Computed values

compound  space group  system  method  remark  result  measured
zirconium triselenide (ZrSe₃)  P2₁/m, monoclinic  -  rev-vdW-DF2  doubtful: the gap is so narrow that the bands may be crossed or inverted  calculated band gap 0.07 eV  optical gap 1.25 eV (ZrSe3 type)
ScTi₄N₅ (001) surface  Immm, orthorhombic  terminated by half a plane of ScN, with TiN beneath  DFT-r2SCAN  -  surface energy 2.05 J/m2  -
RuIrPd  P3m1, trigonal  Ru-99 Moessbauer spectrometry  DFT-r2SCAN  -  mean isomer shift against Ru metal -0.02 mm/s  -
ScRhPdCu  Pmmm  -  DFT-r2SCAN  -  resistivity times mean free path along worst axis 15.8 ×10⁻¹⁶ Ω m²  -
CaIrSn  P31m  neutral Sn vacancy, 27-atom cell  DFT-r2SCAN  -  mean outward shift of the defect site's first shell of neighbours -0.004 Å; largest shift of a host atom 0.259 Å  -
ZnGa12As2Te13  Cm  -  DFT-r2SCAN  -  electronic permittivity by r2SCAN 9.75  -
Y₃Bi₂Se  C2/m, monoclinic  -  r²SCAN+rVV10  -  net magnetic moment 0.00 μB/atom  -
Mn₃Sn₂O₂  R3̄m, rhombohedral  -  PBEsol+DMFT  -  largest lasting moment of a d shell in the paramagnet 2.155 μB; largest instantaneous moment of a d shell 2.712 μB  -
ReO3-type calcium zirconium hexafluoride  -  -  DFT-HSE06  -  lattice constant a 8.547 Å; density 2.610 g/cm³; mean distance to the nearest neighbour 2.041 Å; shortest distance between two atoms 2.010 Å  a = 8.463 Å (295 K, laboratory powder X-ray diffraction)
HfTaN  P4/nmm, tetragonal  -  DFT-r2SCAN  -  formation energy -1.23 eV/atom  -
η-Ti₃NiAl₂N  -  -  DFT-r2SCAN  without LO-TO splitting  highest zone-center phonon frequency 549 cm-1  -
HfMo₂Al₂  P4/mbm, tetragonal  -  DFT-r2SCAN  -  plasma frequency 2.20 eV; rms Fermi velocity 3.07 ×10⁵ m/s; resistivity times mean free path 32.8 ×10⁻¹⁶ Ω m²; lowest plasma frequency 2.00 eV; highest plasma frequency 2.55 eV; resistivity times mean free path along best axis 23.1 ×10⁻¹⁶ Ω m²  -
germanium (Ge)  -  (P_Ge + P_Ge) complex  DFT-HSE06  -  binding energy (positive if they attract) (Fermi level at the valence band's top) -0.68 eV; binding energy (positive if they attract) (Fermi level at mid-gap) -0.51 eV; binding energy (positive if they attract) (Fermi level at the conduction band's bottom) 0.24 eV; binding energy (positive if they attract) (between neutral defects) 0.24 eV  -
TiZnAl  P6₃/mmc, hexagonal  -  DFT-r2SCAN  -  shear modulus (Hill average) 90.04 GPa; Young's modulus (Hill average) 215.8 GPa; elastic constant C11 242.5 GPa; elastic constant C12 69.01 GPa; elastic constant C13 62.36 GPa; elastic constant C33 205.7 GPa  -
Al₅Ga₃P₄As₄  P1, triclinic  -4.5% uniaxial strain along [100]  DFT-PBEsol  -  lattice constant a 6.652 Å; lattice constant b 7.441 Å; lattice constant c 7.343 Å; density 4.494 g/cm³; mean distance to the nearest neighbour 2.462 Å; shortest distance from As to its first shell of neighbours 2.511 Å  -
interface of YLu0.25Ga0.75O3 with PbTiO3, (001) orientation, at the in-plane lattice constant of YLu0.25Ga0.75O3  -  -  a dielectric-dependent hybrid + spin-orbit coupling  -  hole barrier from the first layer into the second -1.230 eV; calculated first layer's gap 6.165 eV; calculated second layer's gap 2.311 eV  -